Cd1 Mg1 O2 [R3m] by r²SCAN + SOC => r2SCAN band gap with spin-orbit coupling 1.21 eV
Co1 La5 O16 Re3 [P-1] by r²SCAN+U => magnetic moment 0.0 μB per atom; vs experimental value: saturation moment per atom = 0.052 μB (powder, in a saturating field, 2 K, SQUID magnetization at 5 T)
elemental tantalum (Ta) [Cccm] by MACE-MPA-0 (machine-learned potential) => mean atomic volume 18 Å^3/atom; vs experimental value: Ta (P-421m): volume = 18.41 Å³/atom (diffraction)
Si7 Zr2 [C2/m] by r²SCAN => formation enthalpy -0.3 eV atom⁻¹
Cu5 Pd1 Zn4 [C2/m] by r²SCAN => formation enthalpy -0.2 eV atom⁻¹
Rb2CrTe3O12 [R-3m] by r²SCAN => density-of-states mass of conduction electrons 2.1 m_e, effective density of states in the conduction band at room temperature 7.9e+19 cm⁻³, energy offset of the next same-spin conduction band 1.35 eV, hole effective mass m_h* 4.8 m_e, density-of-states mass m_d* for holes 4.7 m_e, hole effective density of states (Nv) at room temperature 2.5e+20 cm⁻³
F6 In1 Rh1 [C2/m] by r²SCAN+rVV10 => n(In 5s) per atom summed over filled states 0.4, mean energy of the filled indium 5s states measured from the valence band edge -6.91 eV, n(In 5p) per atom summed over filled states 0.5, mean energy of the filled indium 5p states measured from the valence band edge -5.44 eV, n(Rh 4d) per atom summed over filled states 7.0, mean energy of the filled rhodium 4d states measured from the valence band edge -1.83 eV
ZnSnSb2 [R32], temperature: 300 by Boltzmann equation in PET-MAD, on a structure that the potential relaxed and DFT didn't => off-diagonal share of the lattice thermal conductivity at room temperature in an MLIP-based BTE calculation 6.15 %, fraction of the scattering of heat-carrying phonons arising from four-phonon (4ph) processes at room temperature in a Boltzmann transport calculation with a machine learning interatomic potential (MLIP) 20.2 %, phonon mean free path at 50% cumulative lattice thermal conductivity at room temperature (BTE, machine-learning potential) 32.4 nm, MLIP lattice thermal conductivity in the a direction at room temperature from the phonon BTE 1.62 W/m·K, b-axis lattice thermal conductivity at room temperature (machine-learned interatomic potential, phonon BTE) 1.62 W/m·K, lattice thermal conductivity along the c axis at room temperature (BTE, MLIP) 1.99 W/m·K; vs experimental value: ZnSnSb2 (I-42d): thermal conductivity = 4.1 W/(m K) (polycrystal, 85% dense, 295 K, less the electrons' part, laser flash)